[r2SCAN] scheelite EuVO4: nearest neighbours (V–O) = 1.72 Å, nearest neighbours (Eu–O) = 2.41 Å
[r2SCAN] HfZr3Sb2 [P-4m2]: permittivity at 633 nm (ε1) = 3.0, permittivity at 633 nm (ε2) = 21
[r2SCAN] Li-Pt-Al compound Li2PtAl [F-43m], (111)-oriented surface: surface energy = 0.9 J/m2
[r2SCAN] Ti-Rh-Ir compound Ti4Rh3Ir [P4/mmm]: states at the Fermi level per eV per atom of its element (Ti 3d) = 1.53, states at the Fermi level per eV per atom of its element (Rh 4d) = 0.52, states at the Fermi level per eV per atom of its element (Ir 5d) = 0.43
[r2SCAN] Nb-Bi compound Nb5Bi4 [I4/m]: shear modulus = 33.2 GPa, Young's modulus = 88.0 GPa, Poisson ratio = 0.32, density = 10.5 g/cm³, hydrostatic bulk modulus = 82.9 GPa, universal anisotropy index = 9.4
[r2SCAN+rVV10] tetragonal TiAl(101)/cubic CaO(100) interface: shortest distance across = 1.89 Å, interface dipole = 2.83 eV
[HSE06, corrected for spin-orbit coupling] half-Heusler ZrCoSb [F-43m]: energy of formation = -0.7 eV/atom
[r2SCAN] magnesium zinc germanide (Mg2Zn3Ge) [R-3m]: quadrupole coupling size (Zn) = 12.9 MHz, highest NQR line (Zn) = 3.82 MHz, field gradient Vzz (Ge) = 8.03 ×10²¹ V/m², field gradient's asymmetry (Ge) = 0.00, quadrupole coupling size (Ge) = 38.0 MHz, highest NQR line (Ge) = 6.34 MHz
[r2SCAN] NaVO2F2 [P2_1]: field gradient Vzz (Na) = -0.44 ×10²¹ V/m², field gradient's asymmetry (Na) = 0.99, quadrupole coupling size (Na) = 1.11 MHz, highest NQR line (Na) = 0.642 MHz, field gradient Vzz (V) = -4.74 ×10²¹ V/m², field gradient's asymmetry (V) = 0.88
[PET-OMat-S+D3(BJ) (machine-learned potential)] Sr4TeS3 [Pm-3m]: bulk modulus = 46 GPa
[r2SCAN+rVV10] lead sulfide (PbS) [P6_3mc]: shear modulus = 19.7 GPa, Young's modulus = 50.3 GPa, Poisson ratio = 0.28, density = 7.36 g/cm³, hydrostatic bulk modulus = 37.3 GPa, universal anisotropy index = 0.33; vs observed: PbS (Fm-3m): shear modulus 31.9 GPa (295 K, Voigt-Reuss-Hill average of measured elastic constants), Poisson's ratio 0.27 (polycrystal, PECS sintered); PbS (cubic, Fm-3m): Young's modulus 84 GPa (polycrystal, 293 K, isotropic average from single-crystal data), density 7.5 g/cm³; PbS (galena, Fm-3m): bulk modulus 52.88 GPa (298 K)
[r2SCAN+rVV10] Ba-Mg-Au-Bi compound Ba2MgAu3Bi4 [P-4m2]: colour CIELAB (L*) = 74, colour CIELAB (a*) = 2, colour CIELAB (b*) = -3, colour CIELAB (C*) = 4